First-principles data

We ran a learned potential, harmonic, on a structure that the potential relaxed and DFT didn't on Zr2Rh in P6222 and found that its upper-to-lower edge frequency ratio of the lowest phonon band gap (machine-learning potential, 1 if no gap) is 1, its MLIP zero-point energy E$_{ZPE}$ is 23.2 meV/atom and its harmonic lattice entropy at 298 K from ML force field phonons is 120.3 J/(mol K).
When Dy2Pt4Ga3 in Cmce is calculated with PBEsol, quasi-harmonic to first order, at constant pressure, with the electrons' part, if any, the constant-pressure heat capacity at 300 K calculated with PBEsol is 225.0 J/(mol K).
We ran self-consistent phonons (a learned potential corrected by r2SCAN, on DFT's structure as the potential relaxed it when warm) on alpha-silver gallium oxide (AgGaO2) in R-3m (temperature: 300) and found that its SCPH phonon free energy at 300 K using a machine-learned potential corrected to r2SCAN is 28.3 meV/atom, its S$_{vib}$ (300 K, SCPH, r2SCAN-corrected MLIP) is 87.2 J/(mol K) and its temperature above which the structure is dynamically stable by SCPH with a machine-learning potential corrected to r2SCAN is 0.0 K.
We ran r2SCAN+U, harmonic, at constant volume on CeMgF$_{6}$ in P2$_{1}$/c and found that its phonon heat capacity at 298 K in the harmonic approximation (r2SCAN+U) is 171.2 J/(mol K).
When Pt (Fm-3m) is measured, the linear thermal expansion coefficient is 8.99 10⁻⁶/K (fcc, room temperature or 0-100 C mean), the Grüneisen parameter is 2.54 (derived from expansion, compressibility and heat capacity), the heat capacity is 25.9 J/(mol K) (fcc, 293 K) and the standard entropy is 9.95 cal/(mol K) (Ag type (fcc), 298 K). We ran DFT (PBEsol) on platinum (Pt) and found that its isotropically averaged linear thermal expansion coefficient (TEC) at 300 K is 8.160 10⁻⁶/K, its Grüneisen parameter at 300 K is 2.557, its heat capacity at constant pressure (300 K) is 25.76 J/(mol K) and its S(298.15 K) is 40.63 J/(mol K).
When UAlSi in P6/mmm is calculated with PET-OMat, harmonic, on a structure that the potential relaxed and DFT didn't, the upper-to-lower edge frequency ratio of the lowest phonon band gap (machine-learning potential, 1 if no gap) is 1.2, the MLIP zero-point energy E$_{ZPE}$ is 38.2 meV/atom and the harmonic lattice entropy at 298 K from ML force field phonons is 93.3 J/(mol K).
We ran r2SCAN+rVV10, harmonic on GeOsSe in P21/c (element: Ge) and found that its r2SCAN ratio of the top to the bottom of the first phonon gap (1 if gapless) is 1, its zero-point energy (ZPE) calculated with r2SCAN is 35.3 meV/atom, its phonon entropy at 298 K calculated with r2SCAN is 89.1 J/(mol K), its average vibrational frequency of Ge (r2SCAN) is 205 1/cm, its germanium mean force constant ⟨F⟩ calculated with r2SCAN is 198 N/m and its one-dimensional root-mean-square displacement of germanium at 0 K from r2SCAN is 0.0361 angstrom.
When CdAlInSe$_{4}$ in I-4 is calculated with DFT (PBEsol), the one-third of the trace of the high-frequency dielectric tensor is 7.340, the isotropically averaged linear thermal expansion coefficient (TEC) at 300 K is 9.018 10⁻⁶/K, the Grüneisen parameter at 300 K is 0.610, the heat capacity at constant pressure (300 K) is 165.06 J/(mol K), the S(298.15 K) is 267.12 J/(mol K) and the long-wavelength refractive index n$_{∞}$ averaged over polarisation directions is 2.709.
We ran a learned potential, quasi-harmonic to first order, at constant pressure, on a structure that the potential relaxed and DFT didn't on Pt2AlNbO8 in Imm2 and found that its heat capacity at constant pressure at 300 K by a learned potential is 209 J/(mol K).
In experiments on PtS (cooperite, P42/mmc) at ambient pressure, the standard entropy is 55.1 J/(mol K) (298.15 K). We ran PET-OMAD-S (machine-learned potential) on PtS in P42/mmc (at 5 GPa) and found that its S(298.15 K) is 58.24 J/(mol K).
When orthorhombic dicalcium silicide (Ca2Si) is calculated with PET-OMAD-S (machine-learned potential), the wavenumber of the lowest-lying optical phonon at the Brillouin zone centre (negative if imaginary) is 96.65 1/cm, the isotropically averaged linear thermal expansion coefficient (TEC) at 300 K is 19.51 10⁻⁶/K, the Grüneisen parameter at 300 K is 1.415, the heat capacity at constant pressure (300 K) is 72.15 J/(mol K) and the S(298.15 K) is 97.41 J/(mol K).
When CuAuSn in I4/mmm is calculated with PET-OMAD-S (machine-learned potential), the wavenumber of the lowest-lying optical phonon at the Brillouin zone centre (negative if imaginary) is 34.36 1/cm, the isotropically averaged linear thermal expansion coefficient (TEC) at 300 K is 19.52 10⁻⁶/K, the Grüneisen parameter at 300 K is 2.605, the heat capacity at constant pressure (300 K) is 76.32 J/(mol K) and the S(298.15 K) is 137.73 J/(mol K).
When K2FeO3 in P21/c (element: K) is calculated with a learned potential, harmonic, at constant volume, on a structure that the potential relaxed and DFT didn't, the constant-volume heat capacity C$_{V}$ at 298 K (MLIP, harmonic approximation) is 123.6 J/(mol K).
We ran PET-OMAD, harmonic, at constant volume, on a structure that the potential relaxed and DFT didn't on SrInPbH in P3m1 (element: Sr) and found that its constant-volume heat capacity C$_{V}$ at 298 K (MLIP, harmonic approximation) is 85.6 J/(mol K).
We ran PBEsol, harmonic on BiCuOSe in P4/nmm and found that its PBEsol vibrational entropy S$_{vib}$ at 298 K is 148.8 J/(mol K), its minimum phonon wavenumber over wave vectors that double the unit cell (DFT-PBEsol, negative when imaginary) is 24 1/cm, its ω$_{max}$(Γ) (PBEsol, no NAC) is 417 1/cm, its PBEsol mean phonon frequency ⟨ω⟩ is 168 1/cm, its ZPE (PBEsol) is 31.2 meV/atom and its ratio of top to bottom frequency of the first phononic bandgap calculated with PBEsol (set to 1 when there is no gap) is 1.36.
Experiment gives PbF2 (Pnma) a heat capacity of 72.3 J/(mol K) (α, 298.15 K). When cotunnite-type lead(II) fluoride (PbF2) is calculated with r2SCAN, quasi-harmonic to first order, at constant pressure, with the electrons' part, if any, the heat capacity at constant pressure at 300 K (r2SCAN) is 72.0 J/(mol K).
We ran DFT (PBEsol) on In$_{2}$GaP$_{3}$ in I-4m2 and found that its wavenumber of the lowest-lying optical phonon at the Brillouin zone centre (negative if imaginary) is 61.57 1/cm, its isotropically averaged linear thermal expansion coefficient (TEC) at 300 K is 4.740 10⁻⁶/K, its Grüneisen parameter at 300 K is 0.642, its heat capacity at constant pressure (300 K) is 134.76 J/(mol K) and its S(298.15 K) is 182.70 J/(mol K).
When Sr$_{3}$Al$_{2}$C$_{12}$ in P-6m2 (element: C) is calculated with PBEsol, harmonic, the top-to-bottom frequency ratio of the lowest-lying gap in the PBEsol phonon spectrum (1 when there is no gap) is 1, the ZPE (PBEsol) is 121.0 meV/atom, the PBEsol vibrational entropy S$_{vib}$ at 298 K is 252 J/(mol K), the harmonic lattice specific heat at 298 K computed with the PBEsol functional is 231 J/(mol K), the average C vibrational frequency (PBEsol) is 854 1/cm and the C RMS thermal displacement per Cartesian direction at 298 K from PBEsol is 0.066 angstrom.
We ran PET-OMAD-S (machine-learned potential) on RbLiSe in P4/nmm and found that its S(298.15 K) is 113.79 J/(mol K).
We ran PBEsol, harmonic on tetragonal BaCu$_{2}$S$_{2}$ (element: Cu) and found that its top-to-bottom frequency ratio of the lowest-lying gap in the PBEsol phonon spectrum (1 when there is no gap) is 1.22, its ZPE (PBEsol) is 27.8 meV/atom, its PBEsol vibrational entropy S$_{vib}$ at 298 K is 188.0 J/(mol K), its harmonic lattice specific heat at 298 K computed with the PBEsol functional is 118.0 J/(mol K), its average Cu vibrational frequency (PBEsol) is 107 1/cm and its Cu RMS thermal displacement per Cartesian direction at 298 K from PBEsol is 0.122 angstrom.
We ran PET-OMAD-S (machine-learned potential) on AuCu3-type LaBi$_{3}$ and found that its wavenumber of the lowest-lying optical phonon at the Brillouin zone centre (negative if imaginary) is 64.73 1/cm, its isotropically averaged linear thermal expansion coefficient (TEC) at 300 K is 24.63 10⁻⁶/K, its Grüneisen parameter at 300 K is 2.795, its heat capacity at constant pressure (300 K) is 105.20 J/(mol K) and its S(298.15 K) is 234.88 J/(mol K).
When Cs$_{2}$CuSb in Cmcm (element: Cu) is calculated with PET-OMAD, harmonic (on a structure that the potential relaxed and DFT didn't), the upper-to-lower edge frequency ratio of the lowest phonon band gap (machine-learning potential, 1 if no gap) is 1.46, the MLIP zero-point energy E$_{ZPE}$ is 14.2 meV/atom, the harmonic lattice entropy at 298 K from ML force field phonons is 220.4 J/(mol K), the constant-volume heat capacity C$_{V}$ at 298 K (MLIP, harmonic approximation) is 98.0 J/(mol K), the MLIP-predicted mean copper phonon frequency is 105 1/cm and the 1D u$_{rms}$ (Cu, 298 K, ML potential) is 0.219 angstrom.
When Al$_{4}$PN$_{3}$ in P-43m is calculated with DFT (PBEsol), the isotropically averaged linear thermal expansion coefficient (TEC) at 300 K is 4.215 10⁻⁶/K, the Grüneisen parameter at 300 K is 0.851, the heat capacity at constant pressure (300 K) is 140.72 J/(mol K) and the S(298.15 K) is 110.24 J/(mol K).
When Co$_{3}$OsAl$_{4}$ in Im-3m is calculated with PET-OMAD-S (machine-learned potential), the isotropically averaged linear thermal expansion coefficient (TEC) at 300 K is 8.628 10⁻⁶/K, the Grüneisen parameter at 300 K is 1.671, the heat capacity at constant pressure (300 K) is 175.68 J/(mol K) and the S(298.15 K) is 181.52 J/(mol K).
We ran PET-OMAD-S (machine-learned potential) on NbPt$_{2}$ in Immm and found that its wavenumber of the lowest-lying optical phonon at the Brillouin zone centre (negative if imaginary) is 102.0 1/cm, its isotropically averaged linear thermal expansion coefficient (TEC) at 300 K is 9.684 10⁻⁶/K, its Grüneisen parameter at 300 K is 2.682, its heat capacity at constant pressure (300 K) is 73.44 J/(mol K) and its S(298.15 K) is 109.26 J/(mol K).
We ran r2SCAN, harmonic on ScRu2Sb in Fm-3m (element: Sb) and found that its r2SCAN ratio of the top to the bottom of the first phonon gap (1 if gapless) is 1.23, its zero-point energy (ZPE) calculated with r2SCAN is 35.8 meV/atom, its phonon entropy at 298 K calculated with r2SCAN is 116.0 J/(mol K), its C$_{v}$ (r2SCAN, harmonic, T = 298 K) is 92.4 J/(mol K), its average vibrational frequency of Sb (r2SCAN) is 161 1/cm and its one-dimensional root-mean-square displacement of antimony at 298 K from r2SCAN is 0.056 angstrom.
We ran PET-OMAD-S (machine-learned potential) on In$_{2}$AlN$_{3}$ in P-3m1 and found that its S(298.15 K) is 120.12 J/(mol K).
In the lab, La2O2Se (P-3m1) shows a volume of 20.44 Å³/atom (diffraction). We ran PET-OMat, anharmonic (SCPH), at 300 K, on a structure that the potential relaxed and DFT didn't on La2O2Se in P-3m1 (temperature: 300) and found that its mean atomic volume at 300 K by SCPH with a machine-learned force field (MLFF) is 21.15 Å³/atom and its vibrational entropy at 300 K from SCPH with a machine-learning potential is 151.0 J/(mol K).
In the lab, MoC (hexagonal) at ambient pressure shows a linear thermal expansion coefficient of 5.76 10⁻⁶/K. In the lab, MoC (phase not stated) at ambient pressure shows a linear thermal expansion coefficient of 5.67 10⁻⁶/K (298 to 1273 K) and a heat capacity of 8.99 cal/(mol K) (298 K). We ran DFT (PBEsol) on gamma-molybdenum monocarbide (MoC) (under 10 GPa) and found that its wavenumber of the lowest-lying optical phonon at the Brillouin zone centre (negative if imaginary) is 579.5 1/cm, its isotropically averaged linear thermal expansion coefficient (TEC) at 300 K is 3.235 10⁻⁶/K, its linear thermal expansivity normal to the c-axis at 300 K is 3.356 10⁻⁶/K, its CTE ∥ c at 300 K is 2.993 10⁻⁶/K, its Grüneisen parameter at 300 K is 1.417 and its heat capacity at constant pressure (300 K) is 33.88 J/(mol K).
We ran PET-OMAD-S (machine-learned potential) on Ga4AsN3 in P-43m and found that its isotropically averaged linear thermal expansion coefficient (TEC) at 300 K is 4.090 10⁻⁶/K, its Grüneisen parameter at 300 K is 0.675, its heat capacity at constant pressure (300 K) is 161.68 J/(mol K) and its S(298.15 K) is 173.84 J/(mol K).
We ran PBEsol, harmonic on K2NiF4-type Rb$_{2}$MgF$_{4}$ and found that its top-to-bottom frequency ratio of the lowest-lying gap in the PBEsol phonon spectrum (1 when there is no gap) is 1.06, its ZPE (PBEsol) is 39.3 meV/atom and its PBEsol vibrational entropy S$_{vib}$ at 298 K is 210.0 J/(mol K).
We ran a learned potential, quasi-harmonic to first order, at constant pressure, on a structure that the potential relaxed and DFT didn't on La$_{4}$AlSe$_{3}$ in Pm-3m and found that its heat capacity at constant pressure at 300 K by a learned potential is 193.6 J/(mol K).